DFT results

We ran r2SCAN+rVV10 on Mo6CuTe6 (C2/m) and found that its volume is 24.5 Å3/atom.
We ran GGA-PBEsol on MgCu2SiTe4 (I-42m) and found that its volume is 27.2 Å3/atom.
We ran DFT-LDA on BiCd2ScO6 (R3) and found that its volume is 12.7 Å3/atom.
When RhNaRb2I4Br2 (C2/m) is calculated with PET-OMat-S (machine-learned potential), the volume is 41.7 Å3/atom.
When GaCuCaSr (Amm2) is calculated with r²SCAN, the volume is 27.5 Å3/atom.
We ran GGA-PBEsol on NbNS (P21/c) and found that its volume is 13.6 Å3/atom.
When TaSnGaO6 (P21/c) is calculated with r2SCAN+rVV10, the volume is 11.0 Å3/atom.
When Ga2BaSb (P4mm) is calculated with SCAN+rVV10, the volume is 28.9 Å3/atom.
We ran r2SCAN+rVV10 on Y2ZrN2S2 (P21/c) and found that its volume is 18.2 Å3/atom.
We ran r2SCAN+U on Co2BaSi2O7 (C2/c) and found that its volume is 13.3 Å3/atom. Experiment gives Co2BaSi2O7 (C2/c) a volume of 13.22 Å³/atom (diffraction).
We ran MACE-MPA-0 (machine-learned potential) on V5Cr (Cmmm) and found that its volume is 12.9 Å3/atom.
When FeCu6Zn5 (Cmmm) is calculated with r²SCAN, the volume is 12.4 Å3/atom.
When RuCo3Sb12 (R-3) is calculated with r²SCAN, the volume is 23.8 Å3/atom.
When a random alloy of GdGa0.375Sc0.625O3 (Pnma) is calculated with r²SCAN, the volume is 12.0 Å3/atom.
We ran r²SCAN on TaV2Ge6 (C222) and found that its volume is 15.0 Å3/atom.
We ran PET-MAD-S 1.6 (machine-learned potential) on CdK2Cs2P2 (R-3m) and found that its volume is 41.0 Å3/atom.
We ran r²SCAN on Er3CeS6 (P21/m) and found that its volume is 23.3 Å3/atom.
We ran r²SCAN on V2Mn3CoGa2 (R3m) and found that its volume is 13.4 Å3/atom.
We ran HSE on InCdBa2 (Fm-3m) and found that its volume is 38.9 Å3/atom.
When KTlLa4O4Te3 (Cmmm) is calculated with r²SCAN, the volume is 25.2 Å3/atom.
We ran r²SCAN on Cu6GeWS8 (P63mc) and found that its volume is 18.9 Å3/atom. When Cu6GeWS8 (P63mc) is measured, the volume is 18.98 Å³/atom (diffraction).
When zinc-blende BeSe (F-43m) (-2.4% biaxial strain in the (111) plane) is calculated with SevenNet-l3i5 (machine-learned potential), the volume is 16.8 Å3/atom.
When Nb2InBa3O9 (P-3m1) is calculated with r²SCAN, the volume is 14.2 Å3/atom.
We ran r²SCAN on K5ClF4 (R-3m) and found that its volume is 20.9 Å3/atom.
When Al3PtTa2 (R-3m) is calculated with GGA-PBEsol, the volume is 15.3 Å3/atom.
We ran GGA-PBEsol on Ba2Cu2CoO2S2 (I4/mmm) (at 9 GPa) and found that its volume is 15.0 Å3/atom.
We ran r2SCAN+rVV10 on a chemically disordered alloy of Cu0.1Ag0.9InTe2 (I-42d) and found that its volume is 33.1 Å3/atom.
When ordered Cs0.5Li0.5Sn (Fd-3m) is calculated with r²SCAN, the volume is 38.5 Å3/atom.
We ran r2SCAN+rVV10 on C12H16O3 (P21) and found that its volume is 8.2 Å3/atom.
We ran r²SCAN on GaCo8 (I4/mmm) and found that its volume is 11.1 Å3/atom.
We ran HSE on SnAg2Zr (Fm-3m) and found that its volume is 19.7 Å3/atom.
We ran r²SCAN on CoAg2Cu2 (I4/mmm) (+2% biaxial strain in the (001) plane) and found that its volume is 13.9 Å3/atom.